DFT results

Within r2SCAN+rVV10, AsP [R-3m] is found to have a vibrational entropy S_vib at T = 50 K of 5.8 J/(mol K), a vibrational entropy S_vib at T = 100 K of 18.4 J/(mol K), a vibrational entropy S_vib at T = 200 K of 41.6 J/(mol K), a vibrational entropy S_vib at T = 298 K of 58.6 J/(mol K), a vibrational entropy S_vib at T = 600 K of 91.6 J/(mol K) and a vibrational entropy S_vib at T = 1000 K of 116.6 J/(mol K).
Within r2SCAN meta-GGA, BaMn2P2 [I4/mmm] is found to have a Cv (T = 50 K) of 34.0 J/(mol K), a Cv (T = 100 K) of 72.0 J/(mol K), a Cv (T = 200 K) of 105.0 J/(mol K), a Cv (T = 298 K) of 115.0 J/(mol K), a Cv (T = 600 K) of 122.0 J/(mol K) and a Cv (T = 1000 K) of 124.0 J/(mol K). When it is measured, the heat capacity is 122.7 J/(mol K) (ThCr2Si2-type tetragonal, single crystal, 291 K, heat capacity).
Within r2SCAN meta-GGA, YFeIr [Imma] is found to have a ΔE_hull of 4 meV/atom, an E_coh per atom of 5.89 eV/atom, a DOS at the Fermi level of 0.55 per eV per atom, a band-structure Sommerfeld coefficient γ_band of 3.93 mJ/(mol K²), a ρ of 10.77 g/cm³ and a ΔE_f with SOC of -0.588 eV/atom.
Within PBEsol+DMFT, a (110) film of Ir2CoZn (about 8 Å thick) is found to have a Sommerfeld parameter γ of 22.784 mJ/(mol K²).
Within r2SCAN meta-GGA, Er2S3 [Pnma] is found to have a Cv (T = 50 K) of 31.5 J/(mol K), a Cv (T = 100 K) of 70.5 J/(mol K), a Cv (T = 200 K) of 105.0 J/(mol K), a Cv (T = 298 K) of 115.0 J/(mol K), a Cv (T = 600 K) of 122.0 J/(mol K) and a Cv (T = 1000 K) of 124.0 J/(mol K).
Within r2SCAN meta-GGA, Ra3OsO6 [I4/m] is found to have a ΔE_hull of 19 meV/atom, an E_coh per atom of 5.20 eV/atom, a DOS at the Fermi level of 0.24 per eV per atom, a band-structure Sommerfeld coefficient γ_band of 5.7 mJ/(mol K²), a ρ of 8.99 g/cm³ and a ΔE_f with SOC of -2.247 eV/atom.
LiLaS2 [P21/c] was studied in r2SCAN meta-GGA, where its Cv (T = 50 K) equals 21.6 J/(mol K), its Cv (T = 100 K) equals 52.8 J/(mol K), its Cv (T = 200 K) equals 80.8 J/(mol K), its Cv (T = 298 K) equals 90.0 J/(mol K), its Cv (T = 600 K) equals 97.2 J/(mol K) and its Cv (T = 1000 K) equals 98.8 J/(mol K).
Within r2SCAN meta-GGA, SrAg [Pnma] is found to have a ΔE_hull of 0.0 meV/atom, an E_coh per atom of 2.62 eV/atom, a DOS at the Fermi level of 0.52 per eV per atom, a band-structure Sommerfeld coefficient γ_band of 2.46 mJ/(mol K²) and a ρ of 5.14 g/cm³. In the lab, SrAg (orthorhombic, Pnma) shows a density of 5.13 g/cm³ (X-ray diffraction).
Within r2SCAN+rVV10, Cu2Se [C2/m] is found to have a ΔE_hull of 52 meV/atom, an E_coh per atom of 3.76 eV/atom, a DOS at the Fermi level of 0.14 per eV per atom, a band-structure Sommerfeld coefficient γ_band of 0.99 mJ/(mol K²) and a ρ of 7.03 g/cm³. Measurements on Cu2Se (berzelianite, Fm-3m) find a density of 6.65 g/cm³. Measurements on Cu2Se (phase not stated) find a cohesive energy of 3.34 eV per atom (heats of formation).
Ca2Fe2Ge2C [C2/m] was studied in r2SCAN meta-GGA, where its ΔE_hull equals 103 meV/atom, its E_coh per atom equals 4.45 eV/atom, its DOS at the Fermi level equals 0.21 per eV per atom, its band-structure Sommerfeld coefficient γ_band equals 3.43 mJ/(mol K²) and its ρ equals 4.83 g/cm³.
CaIrRuGe2 [I-4m2] was studied in PBEsol+DMFT, where its Sommerfeld parameter γ equals 6.515 mJ/(mol K²).
YCoIn5 [P4/mmm] was studied in PBEsol+DMFT, where its Sommerfeld parameter γ equals 6.531 mJ/(mol K²).
Within r2SCAN meta-GGA, amorphous W63B37 (remark: a learned potential made the glass) is found to have a DOS at the Fermi level of 0.41 per eV per atom and a γ_band of 1.15 ×10⁻⁴ k_B/K per atom.
NbCuZn11 [C2/m] was studied in r2SCAN meta-GGA, where its ΔE_hull equals 36 meV/atom, its E_coh per atom equals 2.10 eV/atom, its DOS at the Fermi level equals 0.24 per eV per atom, its band-structure Sommerfeld coefficient γ_band equals 7.3 mJ/(mol K²) and its ρ equals 7.99 g/cm³.
Within r2SCAN meta-GGA, Hf3VGa2N2 [P3m1] is found to have a ΔE_hull of 110 meV/atom, an E_coh per atom of 5.97 eV/atom, a DOS at the Fermi level of 0.28 per eV per atom, a band-structure Sommerfeld coefficient γ_band of 5.28 mJ/(mol K²), a ρ of 10.7 g/cm³ and a ΔE_f with SOC of -1.090 eV/atom.
BaRuCl6 [C2/c] was studied in r2SCAN+rVV10, where its Cv (T = 50 K) equals 64.8 J/(mol K), its Cv (T = 100 K) equals 124.0 J/(mol K), its Cv (T = 200 K) equals 171.2 J/(mol K), its Cv (T = 298 K) equals 185.6 J/(mol K), its Cv (T = 600 K) equals 196.0 J/(mol K) and its Cv (T = 1000 K) equals 198.4 J/(mol K).
A (001) film of Rh3Ni4 (about 12 Å thick ({100} on the underlying cubic axes), with Ru for the outermost Rh) was studied in PBEsol+DMFT, where its Sommerfeld parameter γ equals 55.293 mJ/(mol K²).
Sc2IrGa [P4/mmm] was studied in r2SCAN meta-GGA, where its ΔE_hull equals 15 meV/atom, its E_coh per atom equals 5.39 eV/atom, its DOS at the Fermi level equals 0.54 per eV per atom, its band-structure Sommerfeld coefficient γ_band equals 5.08 mJ/(mol K²), its ρ equals 8.29 g/cm³ and its ΔE_f with SOC equals -0.878 eV/atom.
Within PBEsol+DMFT, Sc3Ni2Ag [P4/mmm] is found to have a Sommerfeld parameter γ of 10.962 mJ/(mol K²).
K3Na2F6 [C2/m] was studied in r2SCAN meta-GGA, where its ΔE_hull equals 91 meV/atom, its E_coh per atom equals 3.51 eV/atom, its DOS at the Fermi level equals 0.58 per eV per atom, its band-structure Sommerfeld coefficient γ_band equals 15.1 mJ/(mol K²) and its ρ equals 2.43 g/cm³.
ZnCu2Al2Se6 [P1] was studied in PBEsol+DMFT, where its Sommerfeld parameter γ equals 15.28 mJ/(mol K²).
Within r2SCAN meta-GGA, MgNi7As2 [I4/mmm] is found to have a ΔE_hull of 79 meV/atom, an E_coh per atom of 4.16 eV/atom, a DOS at the Fermi level of 0.40 per eV per atom, a band-structure Sommerfeld coefficient γ_band of 9.5 mJ/(mol K²) and a ρ of 7.71 g/cm³.
Within r2SCAN meta-GGA, HfAl2 [Fd-3m] is found to have a ΔE_hull of 0.0 meV/atom, an E_coh per atom of 5.02 eV/atom, a DOS at the Fermi level of 0.23 per eV per atom, a band-structure Sommerfeld coefficient γ_band of 1.59 mJ/(mol K²), a ρ of 7.52 g/cm³ and a ΔE_f with SOC of -0.509 eV/atom. Experiment gives HfAl2 (P63/mmc) a density of 7.532 g/cm³ (X-ray).
Tl2MgCr3F12 [R-3m] was studied in r2SCAN+U, where its ΔE_hull equals 9 meV/atom, its DOS at the Fermi level equals 0.24 per eV per atom, its band-structure Sommerfeld coefficient γ_band equals 10.3 mJ/(mol K²), its ρ equals 4.88 g/cm³ and its ΔE_f with SOC equals -2.878 eV/atom.
Ga2SeS2 [Imm2] was studied in r2SCAN meta-GGA, where its Cv (T = 50 K) equals 32.5 J/(mol K), its Cv (T = 100 K) equals 66.5 J/(mol K), its Cv (T = 200 K) equals 101.5 J/(mol K), its Cv (T = 298 K) equals 113.0 J/(mol K), its Cv (T = 600 K) equals 121.5 J/(mol K) and its Cv (T = 1000 K) equals 123.5 J/(mol K).
Within r2SCAN meta-GGA, CaInSn [P63/mmc] is found to have a ΔE_hull of 16 meV/atom, an E_coh per atom of 3.14 eV/atom, a DOS at the Fermi level of 0.11 per eV per atom, a band-structure Sommerfeld coefficient γ_band of 0.78 mJ/(mol K²), a ρ of 5.27 g/cm³ and a ΔE_f with SOC of -0.558 eV/atom.
Nb5Mo4Ru [P4/mmm] was studied in r2SCAN meta-GGA, where its ΔE_hull equals 18 meV/atom, its E_coh per atom equals 6.28 eV/atom, its DOS at the Fermi level equals 0.48 per eV per atom, its band-structure Sommerfeld coefficient γ_band equals 11.3 mJ/(mol K²) and its ρ equals 9.54 g/cm³.
Within r2SCAN meta-GGA, Au3Zn13 [Amm2] is found to have a ΔE_hull of 60 meV/atom, an E_coh per atom of 1.91 eV/atom, a DOS at the Fermi level of 0.32 per eV per atom, a band-structure Sommerfeld coefficient γ_band of 12.2 mJ/(mol K²), a ρ of 10.12 g/cm³ and a ΔE_f with SOC of -0.082 eV/atom.
MoN [P63/mmc] was studied in r2SCAN meta-GGA, where its C_p(300 K) equals 39.4 J/(mol K), its specific heat capacity at 300 K equals 0.358 J g⁻¹ K⁻¹ and its electronic specific heat C_el equals 0.6 J/(mol K).
Mg2GaGe [Amm2] was studied in r2SCAN meta-GGA, where its ΔE_hull equals 72 meV/atom, its E_coh per atom equals 2.73 eV/atom, its DOS at the Fermi level equals 0.16 per eV per atom, its band-structure Sommerfeld coefficient γ_band equals 1.52 mJ/(mol K²) and its ρ equals 4.02 g/cm³.
LaPt2Zn2 [I4/mmm] was studied in r2SCAN meta-GGA, where its ΔE_hull equals 0.0 meV/atom, its E_coh per atom equals 4.54 eV/atom, its DOS at the Fermi level equals 0.40 per eV per atom, its band-structure Sommerfeld coefficient γ_band equals 4.75 mJ/(mol K²), its ρ equals 11.29 g/cm³ and its ΔE_f with SOC equals -0.870 eV/atom.
Mg4ZnSe5 [R3m] was studied in r2SCAN, quasi-harmonic to first order, at constant pressure, with the electrons' part, if any, where its heat capacity at constant pressure at 300 K (r2SCAN) equals 232 J/(mol K).